Hf3GeO8 [I-42m]; r2SCAN meta-GGA; modulus of elasticity in shear 53.7 GPa; E-modulus 149 GPa; Poisson coefficient 0.39; mass density 9.43 g/cm3; bulk modulus 227 GPa; elastic anisotropy (universal index) 5.6
Y5AgSe4 [C2/m]; r2SCAN meta-GGA; modulus of elasticity in shear 39.3 GPa; E-modulus 100 GPa; Poisson coefficient 0.27; mass density 5.88 g/cm3; bulk modulus 73.7 GPa; elastic anisotropy (universal index) 1.4
TaSe4 [C2/c]; r2SCAN+rVV10; modulus of elasticity in shear 17 GPa; E-modulus 43 GPa
AuAsO4 [C2/c]; r2SCAN meta-GGA; modulus of elasticity in shear 16 GPa; E-modulus 39 GPa
Ba3Co3(TeO6)(PO4)2 [P321]; r2SCAN+U; modulus of elasticity in shear 31.8 GPa; E-modulus 84.7 GPa; Poisson coefficient 0.33; mass density 5.00 g/cm3; bulk modulus 81.8 GPa; elastic anisotropy (universal index) 0.49
MgHfN2 [R-3m]; r2SCAN meta-GGA; modulus of elasticity in shear 144 GPa; E-modulus 347 GPa; Poisson coefficient 0.21; mass density 8.54 g/cm3; bulk modulus 195 GPa; elastic anisotropy (universal index) 0.68
MnNi4Be2Ga [P4/mmm]; r2SCAN meta-GGA; modulus of elasticity in shear 47 GPa; E-modulus 130 GPa
Sb2Po2Se [R-3m]; r2SCAN+D4; modulus of elasticity in shear 18 GPa; E-modulus 46 GPa
Sr2ScRuO6 [C2/m]; r2SCAN meta-GGA; modulus of elasticity in shear 67.7 GPa; E-modulus 179 GPa; Poisson coefficient 0.32; mass density 5.48 g/cm3; bulk modulus 165 GPa; elastic anisotropy (universal index) 0.83
CaLaPd2Pt6B2 [P6/mmm]; r2SCAN meta-GGA; modulus of elasticity in shear 70.3 GPa; E-modulus 186 GPa; Poisson coefficient 0.32; mass density 13.4 g/cm3; bulk modulus 176 GPa; elastic anisotropy (universal index) 0.34
PbCu2O4 [I41/a]; r2SCAN+U; modulus of elasticity in shear 59 GPa; E-modulus 158 GPa
Ba2MgMoO6 [Fm-3m]; r2SCAN+U; modulus of elasticity in shear 82 GPa; E-modulus 204 GPa
KInTe2 [I4/mcm]; r2SCAN+rVV10; modulus of elasticity in shear 14 GPa; E-modulus 35 GPa
SrNb2O4 [Pbcm]; r2SCAN meta-GGA; modulus of elasticity in shear 80 GPa; E-modulus 207 GPa
HfZr2NiPt2Al3 [Amm2]; r2SCAN meta-GGA; modulus of elasticity in shear 80.2 GPa; E-modulus 207 GPa; Poisson coefficient 0.29; mass density 9.66 g/cm3; bulk modulus 164 GPa; elastic anisotropy (universal index) 0.56
lanthanum zirconate [C2/m]; r2SCAN meta-GGA; modulus of elasticity in shear 22.3 GPa; E-modulus 62.1 GPa; Poisson coefficient 0.39; mass density 4.74 g/cm3; bulk modulus 86.1 GPa; elastic anisotropy (universal index) 6.5 [lab value: La2Zr2O7 (Fd-3m): Young's modulus 204.6 GPa (polycrystal, 98.75% dense, ultrasonic reflection), Poisson's ratio 0.28, density 5940 kg/m³; La2Zr2O7 (pyrochlore, Fd-3m): shear modulus 94.2 GPa (ceramic, 298 K, fully dense value, ultrasonic pulse-echo), bulk modulus 171 GPa (298 K, value for fully dense material, ultrasonic pulse-echo)]
La2PdGa [Amm2]; r2SCAN meta-GGA; modulus of elasticity in shear 7.1 GPa; E-modulus 20.4 GPa; Poisson coefficient 0.44; mass density 7.02 g/cm3; bulk modulus 50.5 GPa; elastic anisotropy (universal index) 7.8
Ba2CaAs2 [P21/c]; r2SCAN+rVV10; modulus of elasticity in shear 13.5 GPa; E-modulus 35.8 GPa; Poisson coefficient 0.32; mass density 4.39 g/cm3; bulk modulus 33.3 GPa; elastic anisotropy (universal index) 0.57
LaCuZn2 [Cmcm]; r2SCAN meta-GGA; modulus of elasticity in shear 26.7 GPa; E-modulus 71.4 GPa; Poisson coefficient 0.34; mass density 7.29 g/cm3; bulk modulus 72.6 GPa; elastic anisotropy (universal index) 0.80
CaAg2Bi2 [Cmcm]; r2SCAN+rVV10; modulus of elasticity in shear 18.5 GPa; E-modulus 49.4 GPa; Poisson coefficient 0.33; mass density 8.98 g/cm3; bulk modulus 48.3 GPa; elastic anisotropy (universal index) 0.36
Ag4Ga [I4/m]; r2SCAN meta-GGA; modulus of elasticity in shear 18.7 GPa; E-modulus 52.8 GPa; Poisson coefficient 0.41; mass density 9.78 g/cm3; bulk modulus 98.4 GPa; elastic anisotropy (universal index) 5.9
ScMgIn [P-62m]; r2SCAN meta-GGA; modulus of elasticity in shear 44 GPa; E-modulus 107 GPa
Sc2GeO5 [C2/c]; r2SCAN+rVV10; modulus of elasticity in shear 58 GPa; E-modulus 152 GPa
TiNiAuAl [F-43m]; r2SCAN meta-GGA; modulus of elasticity in shear 28.1 GPa; E-modulus 79.9 GPa; Poisson coefficient 0.42; mass density 9.42 g/cm3; bulk modulus 165 GPa; elastic anisotropy (universal index) 7.1